Calculated properties

La3AgSiS7 in P63, hexagonal, substitutional Sr on the Ag site (Sr_Ag), growth conditions most conducive to defect formation; r2SCAN with HSE06 band edges; formation energy (EF = Eg/2): 1.84 eV
Na4V2(PO4)3 in Cc; r2SCAN+U; theoretical band gap: 0.0 eV
Ra2CdRuO6 in Fm-3m, cubic; r²SCAN; unsigned quadrupole coupling constant (QCC) of Ru: 76.9 MHz; highest-frequency Ru NQR line: 23.1 MHz; Vzz(O): 7.12 ×10²¹ V/m²; asymmetry parameter η of the O EFG tensor: 0.34; unsigned quadrupole coupling constant (QCC) of O: 4.40 MHz; highest-frequency O NQR line: 1.29 MHz
olivine-type Mn2SiS4; Boltzmann equation in r2SCAN (remark: without scattering by spins); lattice thermal conductivity anisotropy ratio κ_max/κ_min at 300 K (BTE, r2SCAN): 2.01; κ_lat along the lowest-conductivity axis (T = 300 K, BTE, r²SCAN): 1.69 W/m·K; Tr(κL)/3 at 300 K from DFT (r2SCAN) and the Boltzmann transport equation: 2.50 W/m·K; direction-averaged κL (r2SCAN, 300 K, 50 nm grains): 1.4 W/m·K
LuInF6 in Fm-3m, cubic, (110)-oriented surface; r²SCAN; surface formation energy: 0.8 J/m²
Bi2TiO5 in Cmc21, holes; r2SCAN with spin–orbit coupling; S (300 K, doping 1e+18 cm⁻³): 620 μV K⁻¹; S (300 K, doping 1e+19 cm⁻³): 423 μV K⁻¹; S (300 K, doping 1e+20 cm⁻³): 237 μV K⁻¹; S (300 K, doping 1e+21 cm⁻³): 106 μV K⁻¹
C10H10Br2Cl4CoN2 in P-1, triclinic; r2SCAN+rVV10; average Bader charge of N: -1.35 e; average Bader charge of H: 0.22 e; average Bader charge of Co: 1.16 e; average Bader charge of C: 0.21 e; average Bader charge of Br: 0.00 e; average Bader charge of Cl: -0.69 e
Ca2InGaSe5 in Cmc21, orthorhombic; r2SCAN+rVV10; enthalpy of formation: -1.4 eV/atom
Pd5Pt4Ag in P4/mmm; r2SCAN with spin–orbit coupling; spin-only saturation magnetization μ₀M_s: 0.19 T
rutile titanium(IV) oxide, Al diffusing interstitially, triply positive; RPA+ on HSE06's orbitals (remark: this method missed its lab check); [0 0 1] migration barrier: 0.30 eV
Hf3Ni4Ge4 in Immm, orthorhombic; r²SCAN; shear modulus G: 96 GPa; E: 244 GPa
wurtzite indium monoarsenide in P63mc, hexagonal, at a temperature of 600 K; r2SCAN+rVV10; 50% thermal conductivity accumulation frequency: 34 cm⁻¹; 90% thermal conductivity accumulation frequency: 81 cm⁻¹
chalcopyrite silver indium disulfide; HISS; theoretical minimum direct band gap: 2.089 eV; vs measured: band gap 1.87 eV (300 K)
CuPdS2 in P21/c, monoclinic; r²SCAN; calculated density: 5.87 g cm⁻³; formation energy ΔEcp relative to the most competing phases: 277 meV atom⁻¹; cohesive energy: 3.58 eV/atom; N(EF): 0.13 per eV per atom
CoRuF5 in C2/c, monoclinic; r2SCAN+U; Weiss temperature: 2.4 K
Cr5NiIr6 in Immm, orthorhombic; r²SCAN; total magnetic moment per atom: 0.0 Bohr magnetons per atom
Fr2RbInF6 in Fm-3m, cubic; r²SCAN; F 2p electron count per atom (filled states): 5.7; occupied F 2p band centre relative to the VBM: -0.74 eV
Ca4Ta2O9 in P21/c, N on O's site, site 4e at 0.48 0.21 0.22; r2SCAN with HSE06 band edges (remark: further charges may be stable); ZPL of the conduction-band-to-defect transition (initial charge state 0): 3.37 eV; reorganization energy for electron capture by the q = 0 defect: 1.39 eV; mean phonon energy of the q → q − 1 electron-capture transition with q = 0: 55 meV; Huang–Rhys factor S (lower bound, electron capture, q = 0): 25.2; emission peak energy for radiative electron capture in charge state 0: 1.98 eV
vanadium tetraphosphide in C2/c, monoclinic, (110)-oriented surface, terminated by half a layer of P over P; r²SCAN; mean tensile surface stress (τ11 + τ22)/2: 3.2 N/m
zinc-blende InP in F-43m; r2SCAN with spin–orbit coupling; Seebeck coefficient at zero doping and T = 600 K: -606 μV K⁻¹; Seebeck coefficient at zero doping and T = 900 K: -365 μV K⁻¹
CuZn (110) bonded to Ti-terminated Ti5Si3 (0001); r2SCAN+rVV10; work of interfacial separation per unit area: 3.47 J/m²; W_adh (upper limit 2 × metal surface energy): 3.23 J/m²; θc: 0 deg; interface spacing: 0.94 Å
CsNi2CoO6 in P-31m, trigonal, temperature: 300; r2SCAN+U+rVV10; r2SCAN+U Boltzmann-transport lattice thermal conductivity κl along the highest-κ direction at 300 K: 68.16 W/m·K; average lattice thermal conductivity of the isotopically pure crystal at 300 K (BTE, r2SCAN+U): 51.82 W/m·K; four-phonon contribution to the total scattering rate of heat-carrying phonons at 300 K (BTE, r2SCAN+U): 7.0 %; mean free path at which the normalized cumulative κph reaches 0.5 at 300 K in r²SCAN+U BTE calculations: 60.5 nm; BTE-calculated LTC along the a axis at 300 K using r2SCAN+U: 68.16 W/m·K; b-axis lattice thermal conductivity κl at T = 300 K from Boltzmann transport theory at the r²SCAN+U level: 68.16 W/m·K
La8As3NTe4 in R-3m, rhombohedral; r2SCAN+rVV10; enthalpy of formation: -1.8 eV/atom
zirconium phosphate tungstate in Pbcn, orthorhombic, vacant W site (Va_W); HSE06; (-1/-2) CTL above the VBM: 3.64 eV; (-1/-2) CTL below the CBM: 1.64 eV; (-2/-4) CTL above the VBM: 4.38 eV; (-2/-4) CTL below the CBM: 0.90 eV
AgSb2O6 in Imma, orthorhombic; r²SCAN; calculated density: 5.55 g cm⁻³; formation energy ΔEcp relative to the most competing phases: 124 meV atom⁻¹; cohesive energy: 3.86 eV/atom
CsGdZnTe3 in Cmcm, orthorhombic; r2SCAN+rVV10 shifted to the HSE06 gap; refractive index extrapolated to infinite wavelength: 2.54; high-frequency relative permittivity: 6.46; real refractive index (589 nm): 2.85; Δn (long-wavelength limit): 0.173; birefringence (λ = 589 nm): 0.323; optical absorption edge at 1 μm⁻¹ (direct transitions only): 2.31 eV
KRuH2Cl8 in P-1, triclinic; r2SCAN+rVV10; NN H–Cl separation: 1.31 Å; NN Ru–Cl separation: 2.28 Å; NN K–Cl separation: 3.36 Å
BaIn(BF4)F2 in P1; r²SCAN; C45: -0.7 GPa; C46: -1.5 GPa; C56: 2.6 GPa
Al2MoO6 in P42/mnm, O vacancy, site 8j at 0.3 0.3 0.33, in the growth that favours it most; r2SCAN with HSE06 band edges (remark: further charges may be stable); formation energy (EF = Eg/2): -0.34 eV
PdUSe6 in P-1, triclinic; r2SCAN+rVV10; total magnetic moment per atom: 0.0 Bohr magnetons per atom
Mo2Si in P-31m, trigonal; PET-OMAD-S (machine-learned potential); lowest optical phonon frequency at Γ (imaginary shown as negative): 50.99 cm⁻¹
B5N4P in I-4, tetragonal, +0.8% [001] uniaxial strain; HSE06; theoretical band gap: 4.3 eV